ZnCr2O4 [I41/amd] was studied in DFT-PBEsol, where its theoretical maximum gap around the Fermi energy equals 1.263 eV and its theoretical electronic gap between occupied and empty levels equals 1.263 eV.
Within DFT (r2SCAN), TiTaGe2 [P4/mmm] is found to have a frequency of the lowest Γ-point optical mode (negative values denote imaginary frequencies) of 71.40 cm⁻¹, a 300 K lattice-scattering resistivity in the basal plane of 47.51 μΩ·cm, a phonon-induced electrical resistivity in the c direction at room temperature of 40.48 μΩ·cm, an electron-phonon coupling constant λ of 0.638 and an electronic MFP λe (T = 300 K) of 2.977 nm.
cassiterite (SnO2) was studied in DFT-PBE, where its V/N equals 12.5 A^3/atom. As measured, it has a volume of 11.97 Å³/atom (diffraction).
Within HSE06@PBE, Li2GeMoO6 [R-3] (2 GPa) is found to have a theoretical lowest direct band-gap energy E_dir of 4.380 eV.
Within r²SCAN+rVV10, Li3CuCl4 [Pm-3m] is found to have a V/N of 16.3 A^3/atom.
Within hybrid DFT (HSE06), HfOS [R-3m] is found to have a theoretical Eg of 3.40 eV.
Within DFT-PBEsol, TaWVRu [F-43m] is found to have a K0 of 273 GPa.
Within WC, a (100) slab of LiFeP [P4/nmm] (film thickness 5.5 Å) (remark: doubtful) is found to have a density of electronic states g(E) within roughly 0.2 eV on either side of the Fermi level of 0.907 states/eV per atom.
Within DFT-PBEsol, sphalerite-type CdSe (biaxially strained by -0.5% in the (001) plane) is found to have a CBM effective mass of 0.05 m_0. Measurements on CdSe (F-43m) find an electron mass of 0.119 m_e (film, doped, 10.5 nm, 4.2 K, cyclotron resonance).
ordered Mg0.5Zn0.5O [P4/mmm] (biaxially strained by +2.4% in the (001) plane) was studied in rigid-ion Morse (force field), where its E_strained − E_unstrained equals 9.950 meV atom⁻¹ and its ⟨σ∥⟩ (tension positive) equals 6.695 GPa.
Y2B3C2 [Cmmm] was studied in linear response in r²SCAN, where its electron-phonon coupling constant λ equals 0.53.
LiCo2VS4 [Fmm2] was studied in DFT (r2SCAN), where its E_f equals -0.88 eV per atom.
the TiC gate on 1.8-nm-thick HfO2 and 0.7-nm-thick SiO2 with 1 aluminum atom(s) in the capping plane, 2 nitrogen atom(s) in the oxygen plane and 4 aluminum atom(s) in the contact plane was studied in DFT-PBE, where its interfacial separation energy equals 6.04 J/m2.
Within VASP (PBEsol with hybrid band edges), aluminum-doped germanium grown at 850 °C with a dopant concentration of 10^19.9 cm⁻³ (remark: in holes, at the solubility limit) is found to have a log10 of the doping limit in cm⁻³ of 20.41.
Within DFT-PBE, the (110) surface of Li2AuGe [F-43m] is found to have an E_surf of 0.72 J/m2.
PtZnPb [Pnma] was studied in DFT (r2SCAN), where its shear modulus G equals 23 GPa and its Young's modulus (Y) equals 64 GPa.